DFT results

MgAg3F7 in C2/m by HSE06 → calculated band gap 1.61 eV
Sc4ZnCdO8 in F-43m by HSE06 → calculated band gap 4.79 eV
Bi2Pd in Pa-3 by HSE12 → calculated band gap 0.00 eV; vs measured: Bi2Pd (C2/m): band gap 0 eV (a metal, no gap)
EuPd3 in Pm-3m by r2SCAN → calculated band gap 0.00 eV
In2MnCsCl5 in I4/mcm by HSE06 → calculated band gap 3.34 eV
Sn4S3Se in Amm2, pressure: 1.5 GPa by vdW-DF3-opt2 (remark: doubtful: the gap is so narrow that the bands may be crossed or inverted) → calculated band gap 0.14 eV; vs measured: SnS0.75Se0.25 (alloy, orthorhombic, Pnma): smallest direct gap 1.2 eV (film, UV-Vis transmission)
TbHoFe4 in F-43m by r2SCAN (remark: 4f levels left out) → calculated band gap 0.00 eV
Ba2CmO4 in Pbam by HSE06 → calculated band gap 1.76 eV
BaRb2P4O12 in I-4 by HSE06 → calculated band gap 7.41 eV
CaHf7O15 in P-1 by HSE06 → calculated band gap 5.71 eV
AlGaInBAs4 in I-4, at the lattice parameters of InGaAlBP4 by HSE06 → calculated band gap 1.44 eV
Tl3Re2OCl10 in I4/mmm by HSE06 → calculated band gap 1.18 eV
V2NaO4 in Pmmn by r2SCAN+U → calculated band gap 0.33 eV
Nb6HfBaK3Rb3O21 in P1 by DD-r2SCANH with spin-orbit coupling → calculated band gap 4.39 eV
AcSr2TlS4 in P2/m by HSE06 → calculated band gap 1.54 eV
Sn7C in P-43m, applied [001]–[110] shear of +4.5% by PBEsol → calculated band gap 0.00 eV